Computed values

Formula & Symmetry & Case & Functional & Remark & Result & observed \\
\hline
Co15Cr2Sc2 & R-3m & - & r²SCAN & - & main component Vzz of the EFG tensor at Sc 2.76 ×10²¹ V/m²; (Vxx − Vyy)/Vzz at the Sc site 0.00; magnitude of e²qQ/h at the Sc site 14.7 MHz; highest pure quadrupole resonance frequency of scandium 3.15 MHz; main component Vzz of the EFG tensor at Cr 4.69 ×10²¹ V/m²; (Vxx − Vyy)/Vzz at the Cr site 0.00 & - \\
Pd3Sc2Mg & P4/mmm & under uniaxial strain of +3.6% in the [110] direction & HSE06 & - & energy relative to the unstrained structure 9.031 meV per atom; tension-positive uniaxial stress 4.450 GPa & - \\
PdCdK2F6 & Fm-3m & - & r²SCAN & - & main component Vzz of the EFG tensor at K -0.005 ×10²¹ V/m²; (Vxx − Vyy)/Vzz at the K site 0.00; magnitude of e²qQ/h at the K site 0.0078 MHz; highest pure quadrupole resonance frequency of potassium 0.0039 MHz; main component Vzz of the EFG tensor at Cd 0.159 ×10²¹ V/m²; (Vxx − Vyy)/Vzz at the Cd site 0.00 & - \\
Na4CaFe3P4O16 & P-1 & - & r²SCAN+U & without LO-TO splitting & top zone-centre optical mode 1123 cm⁻¹ & - \\
H2SO4 & C2/c & at p = 6 GPa & HSE06+D3(BJ) & - & lowest zone-centre optic mode frequency (negative when imaginary) 51.24 cm⁻¹ & - \\
monoclinic LiCsSO4 & - & - & r²SCAN & without LO-TO splitting & top zone-centre optical mode 1193 cm⁻¹ & - \\
SiAsSe & Pnna & - & r²SCAN+rVV10 shifted to the HSE06 gap & - & refractive index extrapolated to infinite wavelength 2.81; electronic part of the relative permittivity (εel) 7.87; n at 589 nm 3.05; birefringence Δn at long wavelengths 0.212; birefringence Δn at 589 nm 0.285; Abbe value 8.7 & - \\
CuLi2Sb & F-43m & - & r²SCAN+rVV10 & - & formation energy per atom -0.47 eV per atom & - \\
PdNiMg4 & P4/mmm & - & r²SCAN & - & formation energy per atom -0.29 eV per atom & - \\
ordered Mg0.2Cd0.8Te & R3m & - & r²SCAN and r²SCAN+rVV10 & signs depend on the cell's orientation & purely electronic Pockels coefficient r33 4.52 pm/V; purely electronic Pockels coefficient r22 -3.66 pm/V; purely electronic Pockels coefficient r13 -2.40 pm/V; purely electronic Pockels coefficient r51 -2.45 pm/V & - \\
CF5NS2 & P-1 & at 3 GPa & MACE-MPA-0+D3(BJ) (machine-learned potential) & - & average volume per atom 12.7 Å³ per atom & CF5NS2 (P-1) at ambient pressure: volume 15.72 Å³/atom (diffraction) \\
CuSrK2Cl5 & Cmc21 & - & r²SCAN+rVV10 & - & valence-band separation Ev1 − Ev2 0.00 eV & - \\
BeGe2P2 & P2 & - & r²SCAN+rVV10 & - & net magnetic moment μ 0.00 Bohr magnetons per atom & - \\
NbAu4 & I4/m & -0.8% uniaxial strain along [001] & PET-OMat-S (machine-learned potential) & - & lowest zone-centre optic mode frequency (negative when imaginary) 68.85 cm⁻¹ & - \\
ordered ZnSn0.5Si0.5As2 & I-42m & at p = 1 GPa & LDA & doubtful: the gap is so narrow that the bands may be crossed or inverted & theoretical band-gap energy 0.11 eV & - \\
Sr2MgAu4Sn3 & P-4m2 & - & r²SCAN & - & per-atom electron population of the occupied Au(5d) states 9.7; centre of gravity of the occupied Au 5d states with respect to the Fermi energy -4.99 eV; per-atom electron population of the occupied Sn(5s) states 1.7; centre of gravity of the occupied Sn 5s states with respect to the Fermi energy -7.57 eV; per-atom electron population of the occupied Sn(5p) states 3.4; centre of gravity of the occupied Sn 5p states with respect to the Fermi energy -2.90 eV & - \\